{"formula": "Pd4InSb12", "sg": "Im-3", "xc": "r2SCAN meta-GGA", "average volume per atom [Å³/atom]": 25.6}
{"formula": "BiScN2", "sg": "R-3m", "xc": "r2SCAN+rVV10", "average volume per atom [Å³/atom]": 13.9}
{"formula": "CaGa4O7", "sg": "C2/c", "xc": "r2SCAN+rVV10", "average volume per atom [Å³/atom]": 13.4, "experiment": "volume 13.36 Å³/atom (diffraction)"}
{"formula": "InGa2P2As", "sg": "Imm2", "case": "-1.2% uniaxial strain along [100]", "xc": "DFT (PBE)", "average volume per atom [Å³/atom]": 23.6}